cubic Zr₃MnO (No. 221) / DFT (PBEsol) / volume 16.8 Å³ per atom
BeHg3S4 (I-42m) / DFT (r2SCAN) / volume 22.4 Å³ per atom
hexagonal KCe₂Se₃ (No. 194) / r2SCAN+rVV10 / volume 29.7 Å³ per atom
tetragonal Ta₃MnRh₄ (No. 139) / DFT (r2SCAN) / volume 15.2 Å³ per atom
tetragonal Ti₄GeSb₂ (No. 140) / DFT (r2SCAN) / volume 19.0 Å³ per atom
NaSc3S4 (R-3m) / r2SCAN+rVV10 / volume 18.6 Å³ per atom
trigonal Zn₃O₂S (No. 143) / r2SCAN+rVV10 / volume 14.1 Å³ per atom
triclinic Co(PO₄)(OH) (No. 2) / r2SCAN+U / volume 9.5 Å³ per atom
Pr2Mn3Cu9As7 (P-6) / DFT (r2SCAN) / volume 16.1 Å³ per atom; vs measured: volume = 16.13 Å³/atom (173 K, diffraction)
Ca2AgAs (Fm-3m) / MS2 / volume 24.0 Å³ per atom
Sr6ZrO8 (Fm-3m), +4.5% uniaxial strain along [111] / DFT (PBEsol) / volume 17.4 Å³ per atom
BaIn6Al2 (P4/mmm) / r2SCAN+SOC / volume 26.6 Å³ per atom
monoclinic Cs₂Cu₂HgCl₆ (No. 12) / r2SCAN+rVV10 / volume 27.6 Å³ per atom
HfCu2Si2 (P-3m1) / DFT (r2SCAN) / volume 15.9 Å³ per atom
monoclinic AgGaP₂S₆ (No. 5) / r2SCAN+rVV10 / volume 20.6 Å³ per atom
orthorhombic V₃In₂Sn₅ (No. 26) / DFT (r2SCAN) / volume 22.2 Å³ per atom